Simulation summary

Calculations on KIO3 (No. 161) with DFT-r2SCAN yield an atomic volume of 17.8 Å³/atom. Experimentally, KIO3 (P1) has a volume of 17.76 Å³/atom (diffraction).

Calculations on Sc8Fe2Zn (No. 44) with DFT-r2SCAN yield an atomic volume of 20.6 Å³/atom.

With DFT-r2SCAN, we obtain for Y4Si7 (C2/m) an atomic volume of 20.1 Å³/atom.

Calculations on Sr2MoO5 (No. 107) with MACE-MPA-0+D3(BJ) (machine-learned potential) yield an atomic volume of 16.6 Å³/atom.

With SG4, we obtain for Co3Cu2NiAl6 (No. 6) an atomic volume of 11.9 Å³/atom.

Calculations on Cu12ZnGa3 (P4/mmm) with DFT-r2SCAN yield an atomic volume of 12.1 Å³/atom.

With DFT-r2SCAN, we obtain for CaZrTi2O7 (No. 5) an atomic volume of 14.1 Å³/atom.

Calculations on RbMgCrCl6 (No. 149) with DFT-r2SCAN yield an atomic volume of 28.1 Å³/atom.

With DFT-r2SCAN, we obtain for RbLaSeTe (No. 160) an atomic volume of 37.7 Å³/atom.

Calculations on Ag5Ga2Sn2 (P-1) with DFT-r2SCAN yield an atomic volume of 19.8 Å³/atom.

With DFT-PBEsol, we obtain for CuNiAgIn (No. 25) an atomic volume of 14.5 Å³/atom.

With DFT-HSE06, we obtain for Al2SnTe (No. 122) an atomic volume of 30.3 Å³/atom.

With r2SCAN+U, we obtain for Na2UMoO6 (No. 14) an atomic volume of 12.7 Å³/atom.

With MACE-MPA-0 (machine-learned potential), we obtain for Ti5MoCo4 (P4/mmm) an atomic volume of 13.7 Å³/atom.

With DFT-r2SCAN, we obtain for Cu8Al (No. 139) an atomic volume of 11.7 Å³/atom.

With r2SCAN+U, we obtain for ZnNi7Fe16O32 (No. 1) an atomic volume of 10.5 Å³/atom.